Simulation summary

B2S4Sr (space group R-3, #148), +1% biaxial strain in the (0001) plane by HSE -> m_e* 1.33 m_e
BaMgSe2 (space group Cmcm, #63), holes by r²SCAN+SOC -> S (300 K, doping 1e+18 cm⁻³) 518 μV K⁻¹, S (300 K, doping 1e+19 cm⁻³) 323 μV K⁻¹, S (300 K, doping 1e+20 cm⁻³) 150 μV K⁻¹, S (300 K, doping 1e+21 cm⁻³) 48 μV K⁻¹
NaSb3F10 (space group P63) by r²SCAN (remark: signs depend on the cell's orientation) -> piezoelectric constant d14 4.2 pC/N, piezoelectric constant d15 -28.1 pC/N, piezoelectric constant d31 1.8 pC/N, piezoelectric constant d33 -27.9 pC/N
Ag2CdSe4Si (space group I-42m, #121) by r²SCAN+rVV10 and r²SCAN -> maximum longitudinal piezoelectric coefficient e_33* 0.26 C/m², largest longitudinal piezoelectric modulus d 8.4 pC/N, max. piezo charge constant d (shear mode) 16.6 pC/N, magnitude of d_h 0.0 pC/N, maximum longitudinal piezoelectric voltage coefficient g_33* 89.9 mV m/N, largest electromechanical coupling k_t² 0.9 %
Ce3K4S8 (space group R-3m, #166) by r²SCAN+rVV10 -> energy separation between the two highest valence bands 0.13 eV
C2CoNb4S4 (space group P2/m, #10) by r²SCAN -> cobalt 3d occupation number per atom 7.7, occupied Co 3d band centre relative to E_F -1.82 eV, niobium 4d occupation number per atom 4.0, carbon 2p occupation number per atom 3.2, occupied C 2p band centre relative to E_F -4.56 eV, sulfur 3p occupation number per atom 4.5
K2S5Sn2 (space group C2/c, #15) by r²SCAN+rVV10 -> potassium 3p occupation number per atom 6.0, centre of gravity of the occupied K 3p states with respect to the top of the valence band -12.71 eV, tin 5s occupation number per atom 1.2, centre of gravity of the occupied Sn 5s states with respect to the top of the valence band -7.71 eV, tin 5p occupation number per atom 2.0, sulfur 3p occupation number per atom 4.8
As2NZr6 (space group C2/m, #12) by r²SCAN (remark: metallic, and in good metals electrons carry most of the heat) -> K/μ 1.93, longitudinal sound velocity 5.82 km/s, shear wave velocity 3.22 km/s, v_m 3.59 km/s, T_D 403 K, minimum lattice thermal conductivity 0.97 W/(m·K)
CrO4W (space group Cmmm, #65) by HSE -> theoretical bandgap 0.60 eV
In2RhRu (space group Fm-3m, #225) by r²SCAN -> spectral position of the reflectivity minimum 490 nm, minimum reflectance of the dip 40 %
BeCsF6Gd (space group P21/m, #11) by r²SCAN -> Gd quadrupolar coupling magnitude 229 MHz, max. NQR freq. (Gd) 127 MHz, V_zz(Be) -0.043 ×10²¹ V/m², (V_xx − V_yy)/V_zz at the Be site 0.92, Be quadrupolar coupling magnitude 0.055 MHz, max. NQR freq. (Be) 0.031 MHz
Li2CaBr4 (space group C2/m) by r²SCAN+rVV10 -> m_e* 0.81 m_e
GaNbRhRu (space group I-4m2, #119) by r²SCAN -> Nb 4d contribution to N(E_F) in states per eV per Nb atom 0.34, Ru 4d contribution to N(E_F) in states per eV per Ru atom 0.32, Rh 4d contribution to N(E_F) in states per eV per Rh atom 0.29, Ga 4s contribution to N(E_F) in states per eV per Ga atom 0.014, Ga 4p contribution to N(E_F) in states per eV per Ga atom 0.14
KVO2(IO3)2·H2O (space group P212121, #19) by r²SCAN -> iodine 5p occupation number per atom 2.2, centre of gravity of the occupied I 5p states with respect to the top of the valence band -4.92 eV, oxygen 2p occupation number per atom 4.9, centre of gravity of the occupied O 2p states with respect to the top of the valence band -2.22 eV
BaSr3Bi2O (space group I4mm), holes by HSE06+SOC -> S (600 K, doping 1e+18 cm⁻³) 457 μV K⁻¹, S (600 K, doping 1e+19 cm⁻³) 262 μV K⁻¹, S (600 K, doping 1e+20 cm⁻³) 92 μV K⁻¹
CdHg3S4 (space group I-42m, #121) by r²SCAN+rVV10 shifted to the HSE06 gap -> long-wavelength limit of the optical refractive index n_∞ 2.81, ε_inf 7.92, index of refraction at 589 nm 2.74, birefringence Δn at long wavelengths 0.002, birefringence at a wavelength of 589 nm 0.004, E_onset (direct absorption, α = 1/μm) 0.83 eV
Al4CN2O (space group I-42m, #121) by HSE -> theoretical bandgap 3.01 eV
Ge3Na2P3 (space group C2/m, #12), Na monovacancy, site 4i at 0.17 0 0.36 by HSE (remark: further charges may be stable) -> acceptor ionization energy (−/0) 0.05 eV, (−/0) acceptor level below the conduction band 1.67 eV
F6Hg3Se2U (space group C2/m, #12) by r²SCAN+rVV10 -> magnetization M 0.00 μB/atom
α-bismuth sesquioxide (space group P21/c, #14), at 15 GPa by r²SCAN -> lowest zone-center optical phonon frequency (negative if imaginary) 44.05 1/cm, orientationally averaged electronic relative permittivity ε_r,∞ 6.747, n_avg (long-wavelength limit, mean over directions) 2.598 [lab value: Bi2O3 (P21/c) at ambient pressure: refractive index 2.45 (at 589 nm)]
Bi2NiO6 (space group Pnnm, #58), at 300 K by r²SCAN+U -> lattice thermal conductivity 13 W/(m·K), lattice thermal conductivity without isotope scattering 13 W/(m·K), κ_ph with boundary scattering for 100 nm grains 6.8 W/(m·K), lattice contribution to the thermal diffusivity 5.3 mm²/s, volumetric heat capacity at constant volume 2.50 MJ/(m³ K), anharmonic phonon linewidth as a percentage of phonon frequency (weighted by heat capacity) 1.1
Cu2O3Sr (space group Cmmm, #65) by r²SCAN -> T_MF 476 K, Curie–Weiss θ -304 K, spin-wave bandwidth 424 meV, speed of the fastest magnons 220 km/s
Cr3Rh4 (space group C2/m, #12) by r²SCAN -> T_MF 1230 K, Curie–Weiss θ -1030 K, spin-wave bandwidth 341 meV
Hf3PtS3Se5 (space group P3m1, #156), -1% biaxial strain in the (0001) plane by rVV10 -> volume 23.4 A^3/atom
Ag2MgS4Si (space group I-4, #82) by r²SCAN -> root mean square atomic displacement (Ag, ∥ c, 298 K) 0.180 angstrom, rms displacement of Ag perpendicular to c at 298 K 0.174 angstrom, root mean square atomic displacement (Mg, ∥ c, 298 K) 0.123 angstrom, rms displacement of Mg perpendicular to c at 298 K 0.125 angstrom, root mean square atomic displacement (Si, ∥ c, 298 K) 0.101 angstrom, rms displacement of Si perpendicular to c at 298 K 0.099 angstrom
AgMgO8S2 (space group P-1, #2) by r²SCAN -> elastic stiffness C45 -6.8 GPa, elastic stiffness C46 1.6 GPa, elastic stiffness C56 -0.1 GPa
NaSi (space group C2/c) by r²SCAN -> compression modulus 21 GPa [lab value: bulk modulus 24 GPa (powder, Murnaghan equation of state)]
Ag2S3Si (space group Cc, #9), -3% uniaxial strain along [010] by PBEsol+D3 -> energy relative to the unstrained structure 3.397 meV/atom, axial stress under uniaxial loading (tensile positive) -1.718 GPa
BiAl2Se4 (space group P4/nnc), holes by r²SCAN+SOC -> S (300 K, doping 1e+18 cm⁻³) 713 μV K⁻¹, S (300 K, doping 1e+19 cm⁻³) 515 μV K⁻¹, S (300 K, doping 1e+20 cm⁻³) 318 μV K⁻¹, S (300 K, doping 1e+21 cm⁻³) 128 μV K⁻¹
CaYTi2O6 (space group Pc) by r²SCAN+U -> compression modulus 185 GPa
GeHfZr2 (space group P42/n, #86), (101) surface plane by GGA-PBEsol -> surface energy 1.95 J/m²
tremolite Ca2H2Mg5O24Si8 by r²SCAN -> rms vibrational amplitude of calcium along a single axis at T = 298 K 0.087 angstrom, rms vibrational amplitude of magnesium along a single axis at T = 298 K 0.072 angstrom, rms vibrational amplitude of hydrogen along a single axis at T = 298 K 0.162 angstrom, rms vibrational amplitude of silicon along a single axis at T = 298 K 0.063 angstrom, rms vibrational amplitude of oxygen along a single axis at T = 298 K 0.080 angstrom